Computed values

Within r²SCAN with HSE06 band edges, a F substitutional on Te (F_Te) in Cu2CdSiTe2S2 [No. 42] (growth conditions giving the lowest defect formation energy) is found to have a formation energy with Fermi level at valence band top (charge +1) of 0.68 eV and a formation energy with Fermi level at valence band top (charge -1) of 2.58 eV.
Within HSE06, Rb3PbCr2Br9 [No. 8] is found to have a calculated least direct gap of 1.91 eV and a calculated band gap with spin-orbit coupling of 1.76 eV.
Co3Cd2B2 [No. 65] was studied in r2SCAN, where its lowest optical phonon at the zone centre (negative if imaginary) equals 77.00 cm⁻¹.
chalcopyrite AgGaS2 was studied in RPBE (remark: without LO-TO splitting), where its highest zone-center phonon frequency equals 321 cm-1. In the lab, it shows a highest zone-centre phonon of 368 cm⁻¹ (a transverse E mode).
Pt3Al [Pm-3m] (-2% biaxial strain in the (111) plane) was studied in PBEsol, where its density of states within about 0.2 eV of the Fermi level equals 0.626 states/eV per atom, its mean Fermi velocity equals 3.948 10⁵ m/s, its energy relative to the unstrained cell equals 19.83 meV/atom and its mean in-plane stress, positive in tension equals -10.92 GPa.
C10H19N2O4P [No. 4] was studied in r²SCAN+rVV10, where its energy above hull equals 173 meV/atom, its cohesive energy equals 4.46 eV/atom and its density equals 1.38 g/cm³.
Li4Fe3Ti3Sn2O16 [Cm] was studied in r²SCAN+U, where its largest atomic moment equals 3.97 μB, its magnetisation equals 0.00 T and its lead of parallel spins over the best other order equals -6 meV per magnetic atom.
ErS2 [P21/c] was studied in r2SCAN (remark: 4f levels left out), where its energy above hull equals 29 meV/atom and its density equals 6.55 g/cm³.
IrNb15S32 [No. 1] was studied in r²SCAN+rVV10, where its formation energy equals -1.14 eV/atom.
Within r²SCAN+rVV10, a random alloy of As2S2.25Se0.75 [P21/c] is found to have a mixing energy of 3.0 meV/atom, an interaction parameter of 0.027 eV per shared site, a density of 3.84 g/cm³ and a volume above Vegard's law of 0.3 %.
Within RPBE, the (0001) surface of Fe4AlGe [P3m1] (slab: large) is found to have an adsorption energy of O by RPBE of -0.76 eV.
the alpha-Sr2V2O7 (010) surface [No. 2] (outermost layer O, subsurface 2 O, from the bulk band edges) was studied in HSE06, where its surface ionization energy equals 8.53 eV.